Ba3 O9 Sc2 Te1 (P6$_3$mc) | hybrid DFT (HSE06) | calculated least direct gap 4.97 eV | calculated band gap with spin-orbit coupling 4.97 eV | calculated least direct gap with spin-orbit coupling 4.97 eV
trigonal Mg$_3$As$_2$ | hybrid DFT (HSE06) | calculated least direct gap 1.73 eV | calculated band gap with spin-orbit coupling 1.51 eV; vs expt.: Mg3As2 (cubic, Ia-3): band gap = 2.6 eV
Li10 Mg4 O9 (P4$_2$/nmc) | hybrid DFT (HSE06) | calculated least direct gap 5.60 eV | calculated band gap with spin-orbit coupling 5.60 eV
Al1 Ga1 Mn1 Se4 (I$\bar{4}$) | GW (G0W0@r²SCAN) | calculated least direct gap 3.49 eV | calculated band gap with spin-orbit coupling 3.41 eV | quasiparticle weight at valence top 0.76 | quasiparticle weight at conduction bottom 0.75
ScAl3C3 (P63/mmc) | hybrid DFT (HSE06) | calculated least direct gap 2.30 eV
Ag1 Mo2 O8 Y1 (I$\bar{4}$m2) | hybrid DFT (HSE06) | calculated least direct gap 3.27 eV | calculated band gap with spin-orbit coupling 3.23 eV
Rb4MnBr7 (C2/m) | hybrid DFT (HSE06) | calculated least direct gap 1.34 eV
ordered Cs$_{0.625}$Rb$_{0.375}$Cl (R$\bar{3}$m) | hybrid DFT (HSE06) | calculated least direct gap 6.20 eV | calculated band gap with spin-orbit coupling 6.14 eV
trigonal Se (P3$_1$21) | hybrid DFT (HSE06) | calculated least direct gap 1.73 eV; vs expt.: smallest direct gap = 1.95 eV (at an unstated temperature)
Br1 Ga1 Se1 (Pmn2$_1$) | hybrid DFT (HSE06) | calculated least direct gap 3.26 eV | calculated band gap with spin-orbit coupling 3.13 eV | calculated least direct gap with spin-orbit coupling 3.13 eV
Bi1 La1 O6 Sb1 (C2/c) | r²SCAN+rVV10 | calculated least direct gap 2.02 eV
matlockite-type SrClF | hybrid DFT (HSE06) | calculated least direct gap 7.34 eV | calculated band gap with spin-orbit coupling 7.29 eV
Ba1 F5 Sc1 (C2/c) | hybrid DFT (HSE06) | calculated least direct gap 8.39 eV | calculated band gap with spin-orbit coupling 8.39 eV
V2MoO7 (P21/c) | r²SCAN+U+rVV10 | calculated least direct gap 0.79 eV
Ag2CuAsSe4 (I-42m) | hybrid DFT (HSE06) | calculated least direct gap 0.39 eV | calculated band gap with spin-orbit coupling 0.30 eV | density 5.62 g/cm³ | energy above competing phases 39 meV/atom
Ac2 Pm1 Rb3 Se6 (C2/m) | r²SCAN+rVV10 (remark: 4f levels left out) | calculated least direct gap 2.81 eV
Au1 In5 Se8 (C2) | hybrid DFT (HSE06) | calculated least direct gap 0.73 eV | calculated band gap with spin-orbit coupling 0.68 eV | calculated least direct gap with spin-orbit coupling 0.68 eV
Y2Mo2O7 (I41/a) | GW (G0W0@HSE06) | calculated least direct gap 1.69 eV | calculated band gap with spin-orbit coupling 1.25 eV | distance between the two spins' valence tops 2.98 eV | distance between the two spins' conduction bottoms 0.76 eV | quasiparticle weight at valence top 0.75 | quasiparticle weight at conduction bottom 0.75
Ba3 Bi4 Ga2 (C2/c) | hybrid DFT (HSE06) | calculated least direct gap 0.42 eV | calculated band gap with spin-orbit coupling 0.00 eV
Cd1 K1 Sb1 (P4/nmm) | hybrid DFT (HSE06) | calculated least direct gap 0.37 eV | calculated band gap with spin-orbit coupling 0.15 eV | calculated least direct gap with spin-orbit coupling 0.15 eV
NaCa4F10 (C2/m) | DFT (r2SCAN) | calculated least direct gap 1.47 eV
K3 O8 Ta1 (I$\bar{4}$2m) | hybrid DFT (HSE06) | calculated least direct gap 5.55 eV | density 3.78 g/cm³ | energy above competing phases 117 meV/atom
Ca1 F1 La1 O4 (Cm) | hybrid DFT (HSE06) | calculated least direct gap 5.12 eV
zircon-type ZrSiO$_4$ | DFT (r2SCAN) | calculated least direct gap 5.46 eV
Li3 Mn3 Ni1 O8 (P$\bar{1}$) | hybrid DFT (HSE06) | calculated least direct gap 2.61 eV
F4 Sr1 Zn1 (I4/mcm) | DFT (r2SCAN) | calculated least direct gap 5.31 eV
C4 I2 K2 N4 Pt1 (P2$_1$/c) | hybrid DFT (HSE06) | calculated least direct gap 2.30 eV | calculated band gap with spin-orbit coupling 2.22 eV | calculated least direct gap with spin-orbit coupling 2.22 eV
Sr2MgSi2O7 (P21/c) | hybrid DFT (HSE06) | calculated least direct gap 6.32 eV | calculated band gap with spin-orbit coupling 6.32 eV; vs expt.: Sr2MgSi2O7 (P-421m): optical gap = 7.0 eV (roughly, between 10 K and room temperature, from the excitation spectra of Eu²⁺)
Cl6 Fr1 Sb1 (C2/c) | hybrid DFT (HSE06) | calculated least direct gap 3.40 eV | calculated band gap with spin-orbit coupling 3.38 eV | calculated least direct gap with spin-orbit coupling 3.38 eV
Bi2 O6 Te1 (Cmce) | hybrid DFT (HSE06) | calculated least direct gap 2.86 eV | calculated band gap with spin-orbit coupling 2.82 eV | calculated least direct gap with spin-orbit coupling 2.84 eV
H5 K2 Mn1 (P4/mmm) | hybrid DFT (HSE06) | calculated least direct gap 2.07 eV
Cd2 F8 K1 Rh1 (P2/m) | hybrid DFT (HSE06) | calculated least direct gap 3.91 eV | calculated band gap with spin-orbit coupling 3.82 eV